First-principles data

We ran r²SCAN+rVV10 on C$_{6}$H$_{9}$AsO$_{6}$ (R3c) and found that its hole effective mass in the ab plane is 8.1 m₀ and its c-axis hole effective mass is 12 m₀.

We ran r²SCAN+rVV10 on Pb$_{2}$Rb$_{2}$Te$_{3}$ (I2$_{1}$3) and found that its cell volume per atom is 39 Å3/atom.

We ran r²SCAN+rVV10 on BaSb$_{2}$ (P2$_{1}$/m) and found that its solar absorptance at zero transmittance is 58 %, its visible transmittance T$_{vis}$ at a film thickness of 10 nm is 31 %, its width of the photon-energy range with hyperbolic dispersion is 0.00 eV and its mean ε2 over 800–2500 nm (interband only, no Drude term) is 9.7.

When In$_{2}$LiNaI$_{4}$ (P2/m) is calculated with hybrid DFT (HSE06), the calculated band gap E$_{g}$ is 2.1 eV.

We ran Boltzmann equation in r²SCAN on InMg$_{2}$SbN$_{4}$ (Pmn2$_{1}$) and found that its fraction of the phonon thermal conductivity carried by interband tunneling at 300 K (r2SCAN BTE) is 0.24 %, its lattice thermal conductivity anisotropy ratio κ$_{max}$/κ$_{min}$ at 300 K (BTE, r2SCAN) is 1.64, its worst-direction phonon thermal conductivity k$_{ph}$ at 300 K (Boltzmann transport, r2SCAN) is 37.26 W/m·K, its average phonon linewidth-to-frequency ratio at 300 K from the Boltzmann transport equation with r2SCAN is 0.42 % and its BTE-calculated mean phonon thermal conductivity κ$_{ph}$ at 300 K using the r²SCAN functional is 48.83 W/m·K.

When ullmannite-type IrBiS is calculated with GW (G0W0@r²SCAN), the calculated band gap E$_{g}$ is 1.3 eV.

We ran DFT (r2SCAN) on NiMgCaH$_{4}$ (P2$_{1}$3) and found that its linear pressure coefficient of E$_{g}$ is 19.1 meV/GPa, its calculated band-gap deformation potential dE_g/d ln V is -0.97 eV, its calculated a$_{V}$ (lowest direct gap) is -1.06 eV and its hydrostatic bulk modulus is 50.8 GPa.

Measurements on Ga2O3 (Pna21) find a refractive index of 1.94 (film, 185 nm, at 633 nm, spectroscopic ellipsometry). We ran r²SCAN, of the electrons alone, at long wavelengths on orthorhombic κ-Ga$_{2}$O$_{3}$ and found that its optical birefringence is 0.026 and its index of refraction is 1.971.

When Al$_{2}$Se$_{2}$S (C2/m) (at 600 K) is calculated with r²SCAN+rVV10, the median free path of the heat carriers is 24 nm, the median group velocity v$_{g}$ of the heat carriers is 2.7 km s⁻¹ and the median lifetime of heat-carrying phonons is 7.9 ps.

When AlTaTi$_{2}$ (Cmcm) is calculated with DFT (r2SCAN), the shear modulus of elasticity is 68.1 GPa, the modulus of elasticity is 176 GPa, the Poisson's ratio ν is 0.29, the crystal density is 7.55 g cm⁻³, the hydrostatic bulk modulus is 142 GPa and the A$_{U}$ is 0.23.

We ran r²SCAN with HSE06's shift on amorphous silicon boron oxynitride (Si$_{0.65}$B$_{0.35}$O$_{1.282}$N$_{0.362}$) (remark: a learned potential made the glass) and found that its calculated band gap energy by the Tauc method is 6.10 eV and its index of refraction at 633 nm is 1.575.

We ran DFT (r2SCAN) on Ca3PdPt8 (R3m) and found that its ρλ along the worst axis is 18.0 ×10⁻¹⁶ Ω m².